DFT results

1. tetragonal Ga$_{2}$IrNiCo$_{2}$Mn$_{2}$ (P$\bar{4}$m2, No. 115): r²SCAN volume dependence of the magnetic moment, ∂ln m/∂ln V 0.56, K 190 GPa
2. trigonal Sn$_{2}$AgCoSc$_{2}$ (P3m1, No. 156): r²SCAN volume dependence of the magnetic moment, ∂ln m/∂ln V 1.42, K 79.4 GPa
3. Sc2FeCo3 (R-3m): r²SCAN volume dependence of the magnetic moment, ∂ln m/∂ln V 1.07, K 137 GPa
4. ZrCrB4 (Cmmm): r²SCAN volume dependence of the magnetic moment, ∂ln m/∂ln V 2.75, K 245 GPa
5. rhombohedral VSnS$_{2}$ (R$\bar{3}$m, No. 166): r²SCAN volume dependence of the magnetic moment, ∂ln m/∂ln V 0.75, K 60.7 GPa
6. monoclinic Ni$_{2}$CoSc$_{8}$ (C2/m, No. 12): r²SCAN volume dependence of the magnetic moment, ∂ln m/∂ln V 4.97, K 73.5 GPa
7. tetragonal Pd$_{3}$ZrHf$_{2}$ (P4/mmm, No. 123): r²SCAN volume dependence of the magnetic moment, ∂ln m/∂ln V 8.82, K 139 GPa
8. hexagonal Al$_{5}$V (P6$_{3}$22, No. 182): r²SCAN volume dependence of the magnetic moment, ∂ln m/∂ln V 4.85, K 104 GPa
9. cubic FeSb$_{3}$ (iron triantimonide) (Im$\bar{3}$, No. 204): r²SCAN volume dependence of the magnetic moment, ∂ln m/∂ln V 2.56, K 71.4 GPa; vs measured: bulk modulus 86 GPa (skutterudite (CoAs3 type), powder, high-pressure XRD)
10. rhombohedral CrMn$_{2}$GeS$_{6}$ (R3, No. 146): r²SCAN volume dependence of the magnetic moment, ∂ln m/∂ln V 0.61, K 83.1 GPa
11. monoclinic CoLa$_{4}$N (C2/m, No. 12): r2SCAN+rVV10 volume dependence of the magnetic moment, ∂ln m/∂ln V -1.22, K 33.7 GPa
12. RhPdPt2 (P4/mmm): r²SCAN volume dependence of the magnetic moment, ∂ln m/∂ln V 3.88, K 230 GPa